First-principles data

ScZn2Si (P4/mmm)
functional: r2SCAN
principal component of the electric field gradient at the scandium site: 0.50 ×10²¹ V/m²
Sc-site field-gradient asymmetry parameter: 0.00
magnitude of the Sc quadrupole coupling constant: 2.65 MHz
highest Sc NQR frequency: 0.568 MHz
principal component of the electric field gradient at the zinc site: 2.68 ×10²¹ V/m²
Zn-site field-gradient asymmetry parameter: 0.72

alpha-Ta2C (P-3m1)
functional: LAK
V/N: 14 Å³ per atom
experimental value: volume 13.77 Å³/atom (293 K, diffraction)

BaVO3 (Cm)
functional: r2SCAN+U
energy above the hull (EAH): 67 meV per atom
D_calc: 5.88 g cm⁻³

ordered Hg0.5Cd0.5Te (R3m)
functional: r2SCAN with spin–orbit coupling
remark: The undoped crystal's own electrons and holes change the coefficient by 10 μV/K or more up to 10¹⁹ per cm³ at 300 K, up to 10¹⁹ at 600 K and up to 10²⁰ at 900 K, and the second set's often at heavier doping and lower temperature too. Those values, of which some even have their sign reversed, hang on the gap, and on giving electrons and holes the same relaxation time. r2SCAN can close a real gap. HSE06 gives these bands a gap of 0.32 eV
300 K conductivity-to-relaxation-time ratio (undoped): 0.39 ×10¹⁸ per Ω m s
600 K conductivity-to-relaxation-time ratio (undoped): 1.0 ×10¹⁸ per Ω m s
900 K conductivity-to-relaxation-time ratio (undoped): 1.9 ×10¹⁸ per Ω m s

Pm-3m FeNi3(100) on Fm-3m Au(111), fit 2
functional: r2SCAN+rVV10
work of interfacial separation: 3.43 J/m²
shortest film–substrate distance: 2.59 Å
contact potential difference Φ(FeNi3) − Φ(Au): -0.441 eV

AgCd2AlS4 (I-42m), Dy dopant on a Cd site (Dy(Cd)), defect formation energy minimized over growth conditions
functional: r2SCAN with HSE06 band edges
formation energy for E_F in the middle of the band gap: 0.87 eV

Y2Cr2C3 (C2/m)
functional: AM05
near-Fermi-level density of states (DOS, window half-width ≈ 0.2 eV): 0.670 states/eV per atom

Co2GaGe (Fm-3m)
functional: PBEsol+DMFT
max. long-lived d moment (PM state): 0.351 μB
max. instantaneous d moment: 1.375 μB
effective mass enhancement: 1.655

Ba4YCuW2O12 (P4/mmm)
functional: HSE06
ε_∞: 4.50
optical refractive index: 2.12
refractive index anisotropy (Δn): 0.002
sub-gap reflectivity R: 0.129
electronic polarizability volume: 37.1 Å³ per formula unit

Nb2VCo9 (P4/mmm)
functional: r2SCAN
electron occupation of the 4d subshell per niobium atom: 4.4
band center ε_4d − E_F of occupied Nb states: -3.38 eV
electron occupation of the 3d subshell per vanadium atom: 3.9
band center ε_3d − E_F of occupied V states: -2.80 eV
electron occupation of the 3d subshell per cobalt atom: 7.9
band center ε_3d − E_F of occupied Co states: -2.17 eV

ScIn(BO3)2 (R-3), O vacancy
functional: r2SCAN with HSE06 band edges
number of unpaired electrons in the +2 charge state: 0.00
number of unpaired electrons in the 0 charge state: 0.00
number of unpaired electrons in the -1 charge state: 1
number of unpaired electrons in the -2 charge state: 0.00

C28H34Cl4Cu2N4O2 (P1)
functional: r2SCAN+rVV10 shifted to the HSE06 gap
direct absorption edge (α = 1 μm⁻¹): 2.88 eV
computed optical absorption onset relative to E_g: 0.02 eV
direct absorption edge (α = 10 μm⁻¹): 3.66 eV
linear absorption coefficient (direct transitions, 589 nm): 0.00 per μm
ideal solar cell efficiency for a 0.5 μm thick absorber with direct absorption only: 3.6 %